Simulation summary

Ti2GaN (P63/mmc) (+1.5% uniaxial strain along [0001]) was studied in PBEsol, where its density of states within about 0.2 eV of the Fermi level equals 0.407 states/eV per atom, its energy relative to the unstrained cell equals 2.106 meV/atom and its uniaxial stress, positive in tension equals 3.621 GPa. AlPtSc2 (P4/mmm, no. 123) was studied in r2SCAN, where its formation energy equals -0.91 eV/atom. TcThBr (R-3m, no. 166) was studied in r²SCAN+rVV10, where its nearest neighbours (Tc–Tc) equals 2.47 Å, its nearest neighbours (Th–Tc) equals 2.95 Å and its nearest neighbours (Th–Br) equals 3.13 Å. RuTi6As2 (P-62m, no. 189) was studied in r2SCAN, where its volume equals 16.0 Å³/atom. Within r²SCAN+rVV10, C7H9N3O (P21/c, no. 14) is found to have a distance to the next valence band of 0.00 eV. Within r²SCAN+rVV10, PbC4NH5S2 (P-1) is found to have a volume of 12.3 Å³/atom. Experimentally, it has a volume of 12.70 Å³/atom (diffraction). Within r²SCAN+rVV10, C14H17N3O4 (P-1, no. 2) is found to have an energy above hull of 213 meV/atom, a cohesive energy of 4.81 eV/atom and a density of 1.50 g/cm³. Within r²SCAN+rVV10, UAuKSe3 (Cmcm, no. 63) is found to have an effective density of valence states at 300 K of 1.3e+20 per cm³, a distance to the next valence band of its spin of 0.00 eV and a distance to the valence top of the other spin of 0.46 eV. tetragonal spinel Mn2CuO4 was studied in r²SCAN+U, where its states at the Fermi level per eV per atom of its element (Cu 3d) equals 0.71, its states at the Fermi level per eV per atom of its element (Mn 3d) equals 0.25 and its states at the Fermi level per eV per atom of its element (O 2p) equals 0.22. GaCsRbF5 (Pmmm, no. 47) was studied in r2SCAN, where its static dielectric constant equals 5.6. Within r2SCAN, the (201) surface of Sc3Ge2 (P4/mbm, no. 127) is found to have a surface energy of 1.40 J/m2. Co2Mg5La4 (P2/m, no. 10) was studied in r2SCAN, where its elastic constant (C46) equals -0.8 GPa. GaLa2N3 (C2/c, no. 15) was studied in r²SCANh (remark: without LO-TO splitting), where its highest zone-center phonon frequency equals 807 cm-1. Al6Co (R-3m, no. 166) was studied in EAM (force field) (remark: without LO-TO splitting), where its highest zone-center phonon frequency equals 296 cm-1. Within r2SCAN, Ag2Y2Ca (P4/mbm, no. 127) is found to have a unscreened plasma energy of free electrons of 2.59 eV, a lowest plasmon of 10.91 eV, a plasmonic quality −ε1/ε2 at 633 nm of 0.93, a sunlight absorbed by an opaque piece of 36 %, a daylight through a 10 nm film of 47 % and a width of hyperbolic range of 0.00 eV. FePtNi (I4mm) was studied in PBEsol+SOC, where its net magnetic moment equals 1.25 μB/atom.